First-principles data

| compound | space group | case | theory | remark | result | measured |
|---|---|---|---|---|---|---|
| monoclinic Sr6Te5Se | #12 | - | r2SCAN+rVV10 | - | elastic constant (C11) 68.5 GPa; elastic constant (C12) 18.9 GPa; elastic constant (C13) 26.5 GPa; elastic constant (C22) 68.4 GPa; elastic constant (C23) 26.4 GPa; elastic constant (C33) 60.9 GPa | - |
| TiIr5Al4 | P4/mmm | - | r2SCAN | - | energy of formation -1.04 eV per atom | - |
| orthorhombic CoPSe | #61 | Sb at the Se position | r2SCAN with HSE06 band edges | further charges may be stable | transition level above valence band (0/-1) 0.01 eV; transition level below conduction band (0/-1) 1.45 eV | - |
| tetragonal Y5Co2Te | #140 | - | r2SCAN | - | sizes of spin moments (with spin-orbit coupling, Co) 1.27 μB | - |
| Ba2CaIn2As4 | C2/m | at 300 K | r2SCAN+rVV10 | - | lattice thermal conductivity 1.6 W/(m K); isotopically pure lattice thermal conductivity 1.6 W/(m K); lattice thermal conductivity in 100 nm grains 1.1 W/(m K); lattice thermal diffusivity 1.1 mm²/s; isochoric heat capacity 1.40 MJ/(m³ K); heat capacity weighted anharmonic linewidth percent of frequency 2.8 | - |
| orthorhombic Fr2Pt3Te4 | #69 | - | r2SCAN+rVV10 | - | mean Bader charge (Fr) 0.79 e; mean Bader charge (Pt) -0.46 e; mean Bader charge (Te) -0.04 e | - |
| BaZrN2 (001) (P4/nmm) deposited on AgIn5Se8 (001) (P-42m) | - | - | r2SCAN+rVV10 | - | work of separation 0.730 J/m²; shortest distance across 2.12 Å; interface dipole -2.21 eV | - |
| hexagonal Ca3IrAl3Si2 | #189 | - | r2SCAN | metallic, and in good metals electrons carry most of the heat | electronic thermal conductivity by Wiedemann Franz at 300 K 13 W/(m K); bulk over shear modulus 1.62; longitudinal sound speed 5.89 km/s; transverse sound speed 3.43 km/s; mean sound speed 3.80 km/s; Debye temperature 419 K; minimum lattice thermal conductivity 0.97 W/(m K) | - |
| KRb3Ag4Se4 | I4mm | - | r2SCANh | - | calculated smallest direct gap 1.498 eV | - |
| monoclinic CsUCl4 | #15 | - | HSE06 | - | calculated least direct gap 0.87 eV | - |
| tetragonal ordered Mg0.5Cd0.5O | #122 | - | r2SCAN | signs depend on the cell's orientation | second-harmonic coefficient (d14) -6.67 pm/V | - |
| MgRh2O4 (100) (Fd-3m) deposited on Cu2ZnGeTe4 (001) (I-4) | - | - | r2SCAN+rVV10 | - | shortest distance across 1.79 Å | - |
| orthorhombic SrBiO2Br | #63 | - | r2SCAN shifted to the HSE06 gap + spin-orbit coupling | - | refractive index at long wavelengths 2.05; electronic permittivity 4.19; refractive index at 589 nm 2.11; birefringence at long wavelengths 0.133; birefringence at 589 nm 0.150; Abbe number 23 | - |
| orthorhombic FeB | #63 | - | r2SCAN | - | largest atomic moment 2.00 μB; magnetisation 1.39 T; size of the spin polarisation at Fermi level 48 %; lead of parallel spins over the best other order 40 meV per magnetic atom | FeB (Pnma): ordered moment = 1.1 μB (for Fe, 4 K, magnetisation), saturation moment per atom = 0.56 μB (extrapolated to 0 K) |
| (001)-oriented monoclinic ordered Hf0.5Zr0.5S3 surface | #6 | - | r2SCAN+D4 | - | surface energy 0.13 J/m² | - |
| YMg6Cu6 | Immm | - | r2SCAN | - | interband ε2 (3 eV) 9.8; interband ε2 (5 eV) 4.0 | - |